Simulation summary

* SmEr₃S₆ in No. 11, (100) facet, S termination above Er, from the bulk band edges: DFT-HSE06 (remark: 4f levels left out) surface ionization potential (IP) 5.66 eV
* PtSnSe in Pca21, (021) surface, ending in half a plane of Se over Sn, Pt, Se and Sn, from the bulk band edges: DFT-r2SCAN surface ionization potential (IP) 5.02 eV
* Cu₃VTe₂Se₂ in No. 35, (021) facet, V termination above Se, from the bulk band edges: DFT-HSE06 surface ionization potential (IP) 4.26 eV
* ordered Mg₀.₇₅Zn₀.₂₅O in No. 47, (010) facet, Mg₂O₂ termination above MgZnO₂, from the bulk band edges: DFT-r2SCAN surface ionization potential (IP) 4.78 eV
* In₄PAsSb₂ in No. 156, (112̄0) facet, 8.8 Å thick layer: HISS+SOC surface ionization potential (IP) 5.30 eV
* ordered Zr₀.₇₅Ti₀.₂₅O₂ in No. 121, (112) facet, O termination above O and 2 O, from the bulk band edges: DFT-r2SCAN surface ionization potential (IP) 7.23 eV
* K₂SnSe₃ in No. 2, (010) facet, K termination above Se, from the bulk band edges: r2SCAN+rVV10 surface ionization potential (IP) 4.45 eV
* Rb₄CdBr₆ in No. 167, (101̄1) facet, Br termination above a half-occupied layer of Rb and Rb, from the bulk band edges: DFT-HSE06 surface ionization potential (IP) 6.24 eV
* K₂BaSnTe₄ in No. 121, (100) facet: r2SCAN+rVV10 surface ionization potential (IP) 5.43 eV
* 2H-WS₂ in No. 194, (0001) facet, S termination above W, from the bulk band edges: r2SCAN+rVV10 surface ionization potential (IP) 5.29 eV; vs experiment: WS2 (R3m): surface ionisation energy = 5.74 eV (film, 1 layer)
* Sr5Sb3F in I4/mcm, (112) surface, ending in Sb over Sr, from the bulk band edges: DFT-HSE06 surface ionization potential (IP) 3.61 eV
* Ca2NbO4 in Pbam, (101) surface: DFT-r2SCAN surface ionization potential (IP) 2.19 eV
* NaInSn₂ in No. 19, (001) facet: DFT-r2SCAN surface ionization potential (IP) 3.89 eV
* SrHf₄N₆ in No. 63, (130) facet: DFT-r2SCAN surface ionization potential (IP) 3.60 eV
* SrYAgSSe₂ in No. 63, (110) facet, 11.8 Å thick layer: DFT-r2SCAN surface ionization potential (IP) 5.23 eV
* Ba₂InSbSe₅ in No. 36, (010) facet, Se termination above Se, from the bulk band edges: r2SCAN+rVV10 surface ionization potential (IP) 5.60 eV
* CuGeO₃ in No. 148, (101̄1) facet, Cu termination above 2 O, from the bulk band edges: DFT-HSE06 surface ionization potential (IP) 7.75 eV
* ZnSb₂F₁₂ in No. 2, (011) facet, F termination above F and F, from the bulk band edges: r2SCAN+rVV10 surface ionization potential (IP) 11.29 eV
* AlBiSe in No. 11, two-dimensional crystal, 1 layer thick: GAM surface ionization potential (IP) 4.14 eV
* gahnite (ZnAl₂O₄), (111) facet, a half-occupied layer of Al termination above Zn, from the bulk band edges: DFT-r2SCAN surface ionization potential (IP) 4.80 eV
* BaCu2S2 in I4/mmm, (101) surface, ending in half a plane of Ba over Cu, from the bulk band edges: DFT-HSE06 surface ionization potential (IP) 2.93 eV
* K₂Co(HPO₃)₂·2H₂O in No. 12, (201̄) facet, K termination above O, from the bulk band edges: r2SCAN+U surface ionization potential (IP) 3.85 eV
* SrSeO3 in P21/m, (010) surface, ending in O over SrSeO, from the bulk band edges: DFT-HSE06 surface ionization potential (IP) 7.29 eV
* LiBa₂ReN₄ in No. 11, (101̄) facet, Ba termination above Li, from the bulk band edges: DFT-HSE06 surface ionization potential (IP) 3.22 eV
* CdGeN₂, slab cut parallel to the (010) plane, ca. 14 Å thick, in the ordered crystal's own setting, outermost Cd sites occupied by Mg: DFT-PBEsol ionization potential (IP) 5.52 eV
* BaIn₂Se₄ in No. 70, (010) facet, Se termination above In, from the bulk band edges: DFT-HSE06 surface ionization potential (IP) 6.82 eV
* SrMgF₄ in No. 36, (110) facet, F termination above Sr, from the bulk band edges: DFT-r2SCAN surface ionization potential (IP) 7.86 eV
* BaCaCdPAs in Cmc21, (100) surface, 8.7 Å film: DFT-PBEsol surface ionization potential (IP) 3.77 eV
* Ag2InGaTe4 in I-4, (101) surface, ending in Ag over Te, from the bulk band edges: DFT-HSE06 surface ionization potential (IP) 5.37 eV
* CaSn(AsO₄)₂ in No. 12, (112̄) facet, O termination above O, from the bulk band edges: DFT-r2SCAN surface ionization potential (IP) 7.87 eV
* SnPtO₄ in No. 65, (010) facet, 6.6 Å thick layer: DFT-HSE06 surface ionization potential (IP) 7.29 eV
* Al₂(B₃O₇)(OH) in No. 62, (001) facet, O termination above 2 Al, from the bulk band edges: DFT-HSE06 surface ionization potential (IP) 8.74 eV